First-principles data

| Formula | Symmetry | Method | Remark | Result | measured |
|---|---|---|---|---|---|
| Lu$_{8}$CoGe$_{3}$O$_{20}$ | No. 1 | HSEsol | - | largest local moment 3.06 μB; magnetisation μ$_{0M}$ 0.00 T; FM stabilisation energy against the most favourable competing order -1 meV per magnetic atom | - |
| TaMn$_{2}$B$_{4}$ | No. 71 | r2SCAN meta-GGA | - | largest local moment 2.36 μB; magnetisation μ$_{0M}$ 0.88 T; Fermi-level spin polarization magnitude 19 %; FM stabilisation energy against the most favourable competing order 61 meV per magnetic atom | - |
| GaZrO4 | C2/m | r2SCAN meta-GGA | - | largest local moment 0.56 μB; magnetisation μ$_{0M}$ 0.00 T; FM stabilisation energy against the most favourable competing order -10 meV per magnetic atom | - |
| Ca$_{4}$N$_{2}$F | No. 123 | r2SCAN meta-GGA | - | largest local moment 0.11 μB; magnetisation μ$_{0M}$ 0.09 T; Fermi-level spin polarization magnitude 77 % | - |
| Mg24Ni7PdO32 | Pm-3m | r2SCAN+U | - | largest local moment 1.65 μB; magnetisation μ$_{0M}$ 0.00 T | - |
| Mn2Au2Te | Cmcm | r2SCAN+rVV10 | - | largest local moment 4.26 μB; magnetisation μ$_{0M}$ 0.00 T; Fermi-level spin polarization magnitude 0.00 %; FM stabilisation energy against the most favourable competing order -15 meV per magnetic atom | - |
| BaCuAs$_{2}$O$_{7}$ | No. 14 | r2SCAN meta-GGA | - | largest local moment 0.69 μB; magnetisation μ$_{0M}$ 0.00 T; FM stabilisation energy against the most favourable competing order -3 meV per magnetic atom | - |
| tetragonal SrTcO$_{3}$ | - | r2SCAN meta-GGA | - | largest local moment 1.49 μB; magnetisation μ$_{0M}$ 0.00 T; FM stabilisation energy against the most favourable competing order -369 meV per magnetic atom | SrTcO3 (Pnma): ordered moment = 2.13 μB (for Tc, at a low temperature) |
| VSb$_{2}$Se$_{7}$ | No. 2 | r2SCAN+rVV10 | - | largest local moment 1.74 μB; magnetisation μ$_{0M}$ 0.00 T; Fermi-level spin polarization magnitude 0.00 %; FM stabilisation energy against the most favourable competing order -93 meV per magnetic atom | - |
| HfRu | No. 227 | r2SCAN meta-GGA | - | largest local moment 0.94 μB; magnetisation μ$_{0M}$ 0.23 T; Fermi-level spin polarization magnitude 22 %; FM stabilisation energy against the most favourable competing order 48 meV per magnetic atom | - |
| Ba$_{23}$Sr$_{6}$NiO$_{30}$ | No. 1 | PBE0 | the magnetic order is undecided | largest local moment 1.57 μB | - |
| MgPdC | P3 | r2SCAN meta-GGA | the magnetic order is undecided | largest local moment 0.32 μB; magnetisation μ$_{0M}$ 0.03 T; Fermi-level spin polarization magnitude 2 %; FM stabilisation energy against the most favourable competing order 0.0 meV per magnetic atom | - |
| Li$_{2}$Mg$_{9}$Ni$_{4}$HfO$_{16}$ | No. 139 | r2SCAN meta-GGA | - | largest local moment 1.56 μB; magnetisation μ$_{0M}$ 0.00 T; FM stabilisation energy against the most favourable competing order -202 meV per magnetic atom | - |
| MgCoNi | No. 74 | revTPSS | the magnetic order is undecided | largest local moment 1.55 μB; magnetisation μ$_{0M}$ 0.56 T; Fermi-level spin polarization magnitude 47 %; FM stabilisation energy against the most favourable competing order 1 meV per magnetic atom | - |
| Mn$_{2}$AgZn$_{9}$ | No. 123 | r2SCAN meta-GGA | - | largest local moment 3.58 μB; magnetisation μ$_{0M}$ 0.00 T; Fermi-level spin polarization magnitude 0.00 % | - |
| YMnCoSi2 | I-4m2 | r2SCAN meta-GGA | the magnetic order is undecided | largest local moment 2.99 μB; magnetisation μ$_{0M}$ 0.53 T; Fermi-level spin polarization magnitude 68 %; FM stabilisation energy against the most favourable competing order 3 meV per magnetic atom | - |
| Mn$_{3}$NiGe$_{3}$ | No. 62 | r2SCAN meta-GGA | - | largest local moment 3.52 μB; magnetisation μ$_{0M}$ 1.13 T; Fermi-level spin polarization magnitude 28 %; FM stabilisation energy against the most favourable competing order 13 meV per magnetic atom | - |
| rutile VO$_{2}$ | No. 136 | SCAN | - | largest local moment 0.78 μB; magnetisation μ$_{0M}$ 0.00 T; FM stabilisation energy against the most favourable competing order -3 meV per magnetic atom | - |
| CuCo$_{2}$Se$_{3}$ | No. 62 | r2SCAN+rVV10 | - | largest local moment 2.08 μB; magnetisation μ$_{0M}$ 0.00 T; Fermi-level spin polarization magnitude 0.00 %; FM stabilisation energy against the most favourable competing order -129 meV per magnetic atom | - |
| RuNb$_{2}$O$_{5}$ | No. 8 | r2SCAN meta-GGA | - | largest local moment 0.64 μB; magnetisation μ$_{0M}$ 0.00 T; Fermi-level spin polarization magnitude 8 %; FM stabilisation energy against the most favourable competing order -5 meV per magnetic atom | - |
| Fe$_{3}$Ag | No. 221 | r2SCAN meta-GGA | - | largest local moment 3.00 μB; magnetisation μ$_{0M}$ 1.87 T; Fermi-level spin polarization magnitude 74 %; FM stabilisation energy against the most favourable competing order 114 meV per magnetic atom | - |
| double perovskite Sr2CuTeO6 | - | r2SCAN+U | - | largest local moment 0.73 μB; magnetisation μ$_{0M}$ 0.00 T; FM stabilisation energy against the most favourable competing order -3 meV per magnetic atom | ordered moment = 0.69 μB (for Cu, at 1.5 K, by neutron diffraction) |
| SrScO | Cmcm | r2SCAN meta-GGA | - | largest local moment 0.08 μB; magnetisation μ$_{0M}$ 0.00 T; Fermi-level spin polarization magnitude 0.00 % | - |
| Sr$_{7}$CrTi$_{6}$Ir$_{2}$O$_{24}$ | No. 8 | HSE06 hybrid DFT | the magnetic order is undecided | largest local moment 2.39 μB; magnetisation μ$_{0M}$ 0.05 T; FM stabilisation energy against the most favourable competing order -2 meV per magnetic atom | - |